DFT results

We ran r2SCAN on a neutral Mo vacancy defect (VMo) in Ta-Nb-Mo compound Ta3NbMo2 (No. 123) (supercell size: 24 atoms) and found that its average outward displacement of the defect's nearest neighbors is -0.012 angstrom and its largest atomic shift in the host crystal is 0.024 angstrom.
When Ag4In4TeO32S7 (No. 8) is calculated with HSE06, the computed band gap is 3.58 eV.
When thallium strontium lanthanum chloride (TlSrLaCl6) (No. 163) is calculated with r2SCAN+rVV10, the mean Bader charge on thallium atoms is 0.79 e, the mean Bader charge on strontium atoms is 1.63 e, the mean Bader charge on lanthanum atoms is 2.12 e and the mean Bader charge on chlorine atoms is -0.76 e.
We ran r2SCAN on BaPt3Si (P4mm) and found that its D(E_F) is 0.19 per eV per atom.
We ran r2SCAN on Y2AuS (Cmcm) and found that its Y 4d orbital occupancy per atom is 2.1, its occupied Y 4d band center relative to the Fermi level is -3.04 eV, its Au 5d orbital occupancy per atom is 9.5, its occupied Au 5d band center relative to the Fermi level is -5.27 eV, its S 3p orbital occupancy per atom is 4.7 and its occupied S 3p band center relative to the Fermi level is -5.23 eV.
We ran r2SCAN on barium rhodium germanide (BaRh3Ge2) (No. 191) and found that its incompressibility is 136 GPa.
We ran r2SCAN + spin-orbit coupling on Bi3SbSe6 (P21/m) (remark: The undoped crystal's own electrons and holes change the coefficient by 10 μV/K or more up to 10¹⁸ per cm³ at 600 K and up to 10¹⁹ at 900 K, and the second set's often at heavier doping and lower temperature too. Those values, of which some even have their sign reversed, hang on the gap, and on giving electrons and holes the same relaxation time. r2SCAN usually makes a gap too narrow. HSE06 gives these bands a gap of 0.86 eV) and found that its relaxation-time-normalized electrical conductivity of the undoped crystal at 600 K is 0.015 ×10¹⁸ per Ω m s and its relaxation-time-normalized electrical conductivity of the undoped crystal at 900 K is 0.19 ×10¹⁸ per Ω m s.
When CuSi2N3 (No. 36) is calculated with HSE06, the computed E_g (direct) is 3.82 eV.
When rubidium palladium rhodium fluoride (RbPdRhF6) (No. 74) is calculated with r2SCAN, the d_NN(Rh–F) is 1.97 angstrom, the d_NN(Pd–F) is 2.14 angstrom and the d_NN(Rb–F) is 2.92 angstrom.
When La3Cu2Ge4 (C2/m) is calculated with r2SCAN, the minimum over directions of the phonon-limited resistivity ρ at 300 K (r2SCAN, with SOC correction if any) is 47.57 uOhm cm.
When GaP(110) on top of YNbO4(010) is calculated with r2SCAN+rVV10, the W_sep is 0.499 J m-2, the minimum atom–atom distance between film and substrate is 2.05 angstrom and the interfacial dipole is 0.793 eV.
We ran r2SCAN on Co6GeB2 (No. 71) and found that its computed band gap is 0.00 eV.
When Pb5C2Ge3 (No. 160) (at p = 4 GPa) is calculated with optPBE-vdW, the mean atomic volume is 25.9 Å³/atom.
When gadolinium hafnium sulfide (Gd2HfS5) (No. 62) is calculated with r2SCAN shifted to the HSE06 gap, the index of refraction for a-polarized light (589 nm) is 3.02, the refractive index n along [010] at λ = 589 nm is 3.08 and the n (E ∥ c, λ = 589 nm) is 3.02.
We ran r2SCAN on 4H-zinc monosulfide (No. 186) and found that its E_f is -0.98 eV/atom. As measured, ZnS (phase not stated) has a formation enthalpy of -205.98 kJ/mol (298.15 K).
When N on Se's site in PdGeSeS2 (C2/m) is calculated with HSE06, the (−1/0) level relative to the valence band maximum is 1.34 eV and the (−1/0) level's depth below the conduction band minimum is 0.70 eV.
We ran r2SCAN on columbite-type MgV2O6 (Pbcn) (remark: without LO-TO splitting) and found that its highest phonon wavenumber at q = 0 (without LO–TO splitting) is 957 cm-1. Measurements on MgV2O6 (monoclinic brannerite-type, C2/m) find a highest zone-centre phonon of 922 cm⁻¹ (powder, 300 K, Raman).
When magnesium molybdate (No. 2) is calculated with r2SCAN, the mean atomic volume is 10.9 Å³/atom. When MgMoO4 (C2/m) is measured, the volume is 13.23 Å³/atom (293 K, diffraction).
When alpha-copper diarsenate is calculated with r2SCAN, the rms displacement of O along the a axis at 298 K is 0.132 angstrom, the u_rms(O) along b at 298 K is 0.104 angstrom and the rms thermal displacement of O atoms parallel to c at 298 K is 0.137 angstrom.
We ran r2SCAN on iron rhodium germanide (Fe3Rh4Ge) (No. 123) and found that its plasma frequency ω_p is 3.34 eV, its rms electron group velocity at E_F is 3.95 ×10⁵ m/s, its bulk resistivity × electron mean free path is 18.7 ×10⁻¹⁶ Ω m², its smallest principal plasma frequency is 2.40 eV, its largest intraband plasma frequency is 4.69 eV and its ρλ product along the best axis is 9.77 ×10⁻¹⁶ Ω m².
When the Ta-Pt compound Ta4Pt3 (No. 191) is calculated with vdW-DF-C09, the N(E) within ~0.2 eV of E_F is 0.570 states/eV per atom.
When sodium lithium scandium bromide (Na2LiScBr6) (No. 146) is calculated with r2SCAN+rVV10, the m*_DOS (electrons) is 14 mₑ, the N_C (300 K) is 1.3e+21 cm⁻³, the gap to the next-higher conduction band is 0.00 eV, the hole effective mass is 2.0 mₑ, the m_h* (DOS) is 2.4 mₑ and the effective density of states at the valence band edge at 300 K is 9.1e+19 cm⁻³.
We ran r2SCAN on BaNpO4(OH)·H2O (No. 2) and found that its r2SCAN electronic dielectric constant is 3.34.
When TaWV2Se8 (Imm2) (spins ferromagnetic) is calculated with r2SCAN, the N(E) within ~0.4 eV of E_F is 0.332 states/eV per atom, the near-E_F spin polarization is 1.29 % and the maximum spin magnetic moment on a single atom is 1.122 μB.
When Y2NbRh5Ga2 (P4/mbm) is calculated with r2SCAN, the Bader volume averaged over Y sites is 14.2 Å³, the Bader volume averaged over Nb sites is 14.2 Å³, the Bader volume averaged over Rh sites is 20.3 Å³ and the Bader volume averaged over Ga sites is 12.5 Å³.
When vanadium silicide (V5Si) (No. 65) is calculated with r2SCAN, the ρλ product along the least favorable axis is 18.8 ×10⁻¹⁶ Ω m².
When zirconium diantimonide (No. 140) is calculated with r2SCAN, the principal component of the electric field gradient at the zirconium site is -3.66 ×10²¹ V/m², the EFG asymmetry parameter η at the Zr site is 0.00, the absolute value of the nuclear quadrupole coupling constant of zirconium is 15.6 MHz, the max. NQR freq. (Zr) is 4.68 MHz, the principal component of the electric field gradient at the antimony site is -19.5 ×10²¹ V/m² and the EFG asymmetry parameter η at the Sb site is 0.81.
We ran HSE06 on magnesium cadmium oxide (MgCd4O5) (No. 87) and found that its high-frequency dielectric constant ε_∞ is 4.72, its refraction index is 2.17, its linear birefringence is 0.029, its optical reflectivity at photon energies below E_g is 0.137 and its α_el is 16.3 Å³ per formula unit.
When the La-Mg-Cu compound LaMg4Cu (No. 189) is calculated with r2SCAN, the mean Bader charge on lanthanum atoms is 1.01 e, the mean Bader charge on magnesium atoms is 0.49 e and the mean Bader charge on copper atoms is -2.97 e.
When strontium copper phosphide (SrCu5P2) (No. 166) is calculated with r2SCAN, the magnetic moment is 0.00 Bohr magnetons per atom.
When F on Te's site in MgTe (F-43m) (in the growth that favours it most) is calculated with r2SCAN+rVV10 with HSE06 band edges, the defect formation energy E^f for a mid-gap Fermi level is 1.63 eV.
When In-site Mg (MgIn) in InHgAsSe (No. 160) (under the most favorable growth conditions for the defect) is calculated with r2SCAN+rVV10 with HSE06 band edges, the defect formation energy at the valence band maximum (q = +1) is 2.49 eV, the defect formation energy at the valence band maximum (q = 0) is 1.73 eV and the defect formation energy at the valence band maximum (q = -1) is 1.76 eV.